DFT results

V3O5F in #10 / r²SCAN+U / energy above the hull (EAH) 0.0 meV atom⁻¹ / mass density 4.54 g/cm³
SrZrBi2 in #166 / r²SCAN+rVV10 / electric field gradient (EFG) V_zz at strontium nuclei -0.04 ×10²¹ V/m² / Sr quadrupolar asymmetry parameter η_Q 0.00 / absolute value of the nuclear quadrupole coupling constant of strontium 0.330 MHz / highest NQR transition frequency for Sr 0.055 MHz / electric field gradient (EFG) V_zz at zirconium nuclei -2.68 ×10²¹ V/m² / Zr quadrupolar asymmetry parameter η_Q 0.00
Cu(NH3)2CO3 in #14 / r²SCAN+rVV10 / bulk modulus B 30 GPa
NiPtZn in #8 / DFT (r2SCAN) / net spin moment μ_S from a spin-orbit calculation 0.62 μB per formula unit
pyrochlore Bi2Zr2O7 / GW (G₀W₀@r²SCAN) / calculated band-gap energy 4.23 eV; vs experiment: Bi2Zr2O7 (defect fluorite, Fm-3m): band gap = 2.27 eV (powder, UV-Vis-NIR diffuse reflectance)
CuSn3O4 in #99, under biaxial strain of +2% in the (001) plane, other dimensions fixed / vdW-DF / average DOS within approximately ±0.4 eV of the Fermi level 0.273 states/eV per atom
C12H10Br2O3 in #2 / r²SCAN+rVV10 / formation energy -0.14 eV/atom
ZnCr(BO3)2 in R-3 / r²SCAN + SOC / MAE density -0.46 MJ/m³ / magnetocrystalline anisotropy energy -0.25 meV per magnetic atom / spin magnetization μ₀M 0.26 T
LaIr6Sn4 in #187 / DFT (r2SCAN) / V/N 18.7 Å³/atom
B33 HfNi in Cmcm, no spin / DFT (r2SCAN) / mass density 12.32 g/cm³ / cohesive energy of the solid 6.01 eV/atom / DOS at the Fermi level 0.561 per eV per atom
L12 CrPt3 / AM05 / average DOS within approximately ±0.2 eV of the Fermi level 1.196 states/eV per atom / spin polarization ratio near the Fermi energy 58.96 % / largest local spin magnetic moment μ_spin 2.650 Bohr magnetons; vs experiment: ordered moment = 2.88 μB (for Cr, polarized neutron diffraction)
AgCuS in Cmcm, self-trapped electron / DFT (r2SCAN) (remark: no self-trapped carrier was found) / energy gain of the trapped state over the delocalized state 0.00 eV